{"compound": "Sr2PtO4", "space_group": "No. 142", "method": "r²SCAN", "mean atomic volume [Å^3/atom]": 14.0}
{"compound": "Nb2MoTe6", "space_group": "No. 12", "system": "-1% biaxial strain in the (100) plane", "method": "rev-vdW-DF2", "mean atomic volume [Å^3/atom]": 26.1}
{"compound": "chalcopyrite MgSiP2", "space_group": "I-42d", "method": "optB88-vdW", "mean atomic volume [Å^3/atom]": 21.1, "measured": "volume = 20.65 Å³/atom (diffraction)"}
{"compound": "MnHf3Se8", "space_group": "R-3m", "method": "r2SCAN+rVV10", "mean atomic volume [Å^3/atom]": 24.8}
{"compound": "Ba2MnRuO6", "space_group": "I4/mmm", "method": "r2SCAN+U", "mean atomic volume [Å^3/atom]": 13.0}
{"compound": "zinc indium telluride", "space_group": "No. 82", "method": "r2SCAN+rVV10", "mean atomic volume [Å^3/atom]": 33.6}
{"compound": "Ta3VW4", "space_group": "No. 123", "method": "r²SCAN", "mean atomic volume [Å^3/atom]": 16.2}
{"compound": "CaF2-type platinum dialuminide", "system": "+1.2% uniaxial strain along [111]", "method": "rev-vdW-DF2", "mean atomic volume [Å^3/atom]": 17.5, "measured": "unstrained PtAl2 (Fm-3m): volume = 17.20 Å³/atom (diffraction)"}
{"compound": "Cr2MnAs2", "space_group": "P42/nmc", "method": "r2SCAN+rVV10", "mean atomic volume [Å^3/atom]": 16.6}
{"compound": "Li3In", "space_group": "No. 225", "method": "r2SCAN+rVV10", "mean atomic volume [Å^3/atom]": 18.1}
{"compound": "Zr2PtS4Se2", "space_group": "No. 156", "method": "MACE-MPA-0+D3(BJ) (machine-learned potential)", "mean atomic volume [Å^3/atom]": 21.8}
{"compound": "SrLaCu4", "space_group": "No. 47", "method": "r²SCAN", "mean atomic volume [Å^3/atom]": 21.3}